C11b PdTi2; GGA-PBEsol; bulk resistivity at room temperature 15.0 μΩ·cm
MgRu2Si [Fm-3m]; r²SCAN; atomic volume 13.2 Å3/atom
SbBO3 [P21], gap: HSE06, wavelength: 589, thickness: 500; r2SCAN with independent particles and HSE06's gap, at 589 nm; index of refraction at λ = 589 nm (if hν is below the direct bandgap) 1.96; birefringence at 589 nm (if below the direct band gap) 0.221
SnGeTe2 [P4/mmm]; r²SCAN; total magnetic moment per atom 0.00 μB per atom
PbSb2Te4 [R-3m]; r2SCAN+rVV10; ρ 6.87 g/cm^3; formation energy ΔEcp relative to the most competing phases 7 meV per atom; cohesive energy 2.90 eV per atom
Pt2Co3Fe11 [Pm-3m]; r²SCAN; ρ 9.95 g/cm^3; formation energy ΔEcp relative to the most competing phases 38 meV per atom; cohesive energy 4.96 eV per atom; DOS at EF 0.27 per eV per atom
ScAgSSe [Cc]; GGA-PBEsol; effective mass of electrons 0.89 m₀
ThNCl [P4/nmm], (001)-oriented surface; HSE06, with the vacuum from r2SCAN+rVV10; surface HSE06 ionisation potential (IP) 6.43 eV; HSE06 electron affinity of the most stable surface 2.86 eV
SrGa7 [P4/mmm]; anisotropic Eliashberg theory in PBEsol; superconducting transition temperature from anisotropic Eliashberg theory 0.5 K
LiScS2 [P-3m1]; r²SCAN (remark: without LO-TO splitting); highest phonon wavenumber at q = 0 (without LO–TO splitting) 424 1/cm
NbNaO3 [Fd-3m]; r²SCAN; ρ 3.86 g/cm^3; cohesive energy 5.83 eV per atom; vs experiment: NbNaO3 (lueshite, Pbcm): density 4.44 g/cm³
KBr [Pm-3m]; PET-OMAD-S (machine-learned potential); atomic volume 30.4 Å3/atom; vs experiment: KBr (Fm-3m): volume 35.69 Å³/atom (diffraction)